Experimental results

As measured, ReSi2 (I4/mmm, 6 atoms per cell, diffraction) is found to have a cell volume of 75.5 Å³.

As measured, BaBrF (P4/nmm, Z = 2, diffraction) is found to have a cell volume of 151.2 Å³.

As measured, C8H7Cl4N2O2 (P21/m, 46 atoms per cell, 100 K, diffraction) is found to have a cell volume of 551.5 Å³.

YbPdIn (Fe2P type, P-62m, Z = 3) was studied experimentally, and its cell volume equals 195.3 Å³.

CoTi (cP2, Pm-3m, 2 atoms per cell) was studied experimentally, and its cell volume equals 27 Å³.

NpMn2 (Fd-3m, 24 atoms per cell, diffraction) was studied experimentally, and its cell volume equals 377.9 Å³.

As measured, HgTe (coloradoite, F-43m, 8 atoms per cell) is found to have a cell volume of 268.1 Å³.

As measured, ScCo2 (Fd-3m, Z = 8, diffraction) is found to have a cell volume of 327.1 Å³.

GaH5C5Br3N (P21/c, 60 atoms per cell, 123 K, diffraction) was studied experimentally, and its cell volume equals 986.7 Å³.

As measured, YS (NaCl structure, Fm-3m, Z = 4) is found to have a cell volume of 166.4 Å³.

As measured, ZrP (α, NaCl type, Fm-3m, Z = 4, may contain oxygen) is found to have a cell volume of 144.2 Å³.

C5H13O7N (P21, Z = 2, 120 K, diffraction) was studied experimentally, and its cell volume equals 433.1 Å³.

Ce3MnAl24Cu8 (Pm-3m, 36 atoms per cell, diffraction) was studied experimentally, and its cell volume equals 588.5 Å³.

As measured, LaBPd3 (Pm-3m, 5 atoms per cell, diffraction) is found to have a cell volume of 75.63 Å³.

ErP (Fm-3m, 8 atoms per cell) was studied experimentally, and its cell volume equals 175.1 Å³.

As measured, C11H2F5N2O (P-1, 42 atoms per cell, 205 K, diffraction) is found to have a cell volume of 470 Å³.

As measured, Ti3Sn (Cmcm, 16 atoms per cell, 93 K, powder X-ray diffraction) is found to have a cell volume of 289.8 Å³.

As measured, ErOCl (α, PbFCl type, P4/nmm, 6 atoms per cell) is found to have a cell volume of 99.06 Å³.

As measured, ZnMo8O10 (I41md, 76 atoms per cell) is found to have a cell volume of 863.5 Å³.

As measured, ZnH10C2N2Cl4 (P212121, 76 atoms per cell, 298 K, diffraction) is found to have a cell volume of 960.9 Å³.

Ti3Pt (Pm-3n, 8 atoms per cell, consensus of five earlier reports) was studied experimentally, and its cell volume equals 127.3 Å³.

InTe2O5F (C2221, 72 atoms per cell, 293 K, diffraction) was studied experimentally, and its cell volume equals 1030 Å³.

As measured, La (Fm-3m, 4 atoms per cell, X-ray powder diffraction) is found to have a cell volume of 149.2 Å³.

YGeAu (P63mc, Z = 2, single crystal, 295 K, single-crystal X-ray diffraction) was studied experimentally, and its cell volume equals 122.8 Å³.